compound	space group	case	observed	method	result
cubic BaSnO3	Pm-3m	5 GPa	BaSnO3 (cubic perovskite, Pm-3m): electron mass = 0.19 m_e (film, 1.6e+19 carriers per cm³, n-type, at or below this carrier density)	DFT-PBE	electron effective mass 0.16 mₑ
Al4PAs2Sb	Cm	(010) face, film thickness 8.1 Å	-	hybrid DFT (HSE06)	surface EA 4.06 eV
Co4ZnSi3	R3	-	-	DFT (r2SCAN)	net magnetic moment μ 0.27 Bohr magnetons per atom
BaNb2O6	Pbam	-	-	PBEsol, Reuss's bound at 300 K	PBEsol-calculated K_Reuss at 300 K 110.1 GPa
zinc blende ZnTe	-	-	volume = 28.22 Å³/atom (diffraction)	DFT (LDA)	atomic volume 26.6 Å³/atom
KAgAu2Se2	C2/m	temperature: 300, doping: 20	-	scattering in proportion to the density of states in r2SCAN with spin-orbit coupling	S (n-type, 10²⁰ cm⁻³, 300 K, τ ∝ 1/DOS) -51 uV/K; p-type Seebeck coefficient S (10²⁰ cm⁻³, 300 K, DOS-proportional scattering) 48 uV/K
CaNiO3	R-3	spin-paired calculation	-	DFT (r2SCAN)	atomic volume 11.2 Å³/atom
ZrHfNb2N4	P-6m2	-	-	PET-OMAD-S (machine-learned potential)	elastic constant C44 127.6 GPa; Voigt-Reuss-Hill Poisson ratio ν_VRH 0.276; polycrystalline longitudinal sound velocity 6.790 km/s; shear sound speed (polycrystalline) 3.775 km/s; Debye temperature derived from elastic moduli 563.4 K
GaBNP	P3m1	under biaxial strain of +3% in the (0001) plane	-	HSE06@PBE	calculated E_g (direct) 1.144 eV
BAs:Be (35% BP, [Be] = 10^20.4 cm⁻³, growth temperature 725 °C, anion share 0.6)	-	-	-	r2SCAN	thermal ionisation energy of the acceptor 0.0556 eV
MgHg2Te3	I-4m2	on the lattice of MgCd2Te3	-	PBE+D3	calculated band gap E_g 0.30 eV
Tl2PtTiSe4	I4/mcm	-	-	r2SCAN+rVV10	net magnetic moment μ 0.00 Bohr magnetons per atom
scheelite-type PbWO4	-	-	density = 8.46 g/cm³ (given as specific gravity)	DFT (r2SCAN)	crystal density 8.36 g/cm3; formation energy with respect to competing phases -66 meV per atom; cohesive energy per atom 5.78 eV atom⁻¹
Ga2PSb	R-3m	-	-	DFT (r2SCAN)	product of resistivity and electron mean free path in the ab plane 9.007 10⁻¹⁶ Ω m²; c-axis resistivity–mean free path product 10.39 10⁻¹⁶ Ω m²
NbGe3	I4/mmm	-	-	DFT-PBEsol	crystal density 7.686 g/cm3; average distance from each atom to its closest neighbor 2.724 Å; length of lattice vector a 3.853 Å; cell length c 9.049 Å; average distance from the Ge site to its 12 nearest neighbors 2.889 Å
lonsdaleite Si	-	under biaxial strain of +3% in the (10-10) plane	-	modified Tersoff (force field)	elastic strain energy 23.03 meV per atom; average in-plane normal stress (+ tensile, − compressive) 5.783 GPa
Li2BaSrH6	P4/mmm	-	-	DFT (r2SCAN)	net magnetic moment μ 0.00 Bohr magnetons per atom
SrFeO3	C2/m	-	SrFeO3 (Pm-3m): ordered moment = 2.96 μB (for Fe, at 2 K, by neutron diffraction, on a single crystal), saturation moment per atom = 0.7 μB (in a saturating field, 4 K, pulsed-field magnetization along [111])	DFT (r2SCAN)	largest atom-resolved magnetic moment 1.82 μB; μ_0M 0.00 T
Al2PSb	P-4m2	uniaxial [100] strain of -2%	-	DFT-PBEsol	calculated band gap E_g 0.35 eV
CsGeBr3	Amm2	-	-	r2SCAN+rVV10 with independent particles and r2SCAN+rVV10's gap, where absorption reaches 1 per μm	threshold energy hν for an absorption coefficient of 1 per micron 1.10 eV
antifluorite Li2Se	Fm-3m	-2% uniaxial strain along [111]	-	PET-MAD-S 1.6 (machine-learned potential)	elastic strain energy 1.484 meV per atom; uniaxial stress (tension positive) -1.389 GPa
YMnAsO	P4/nmm	-	-	r2SCAN+rVV10	crystal density 4.46 g/cm3; formation energy with respect to competing phases 226 meV per atom; cohesive energy per atom 5.38 eV atom⁻¹
fcc Li	-	-	Li (Im-3m): plasma energy = 6.4 eV (Drude fit to optical data)	DFT-PBEsol	density of states within about 0.2 eV of the Fermi energy 0.497 states/eV per atom; Fermi velocity averaged over the Fermi surface 7.949 10⁵ m/s; unscreened plasma energy averaged over polarisation directions 6.644 eV; ⟨ρλ⟩ (orientational average) 9.369 10⁻¹⁶ Ω m²
Li2PtH2	Immm	-	-	DFT (r2SCAN)	atomic volume 9.9 Å³/atom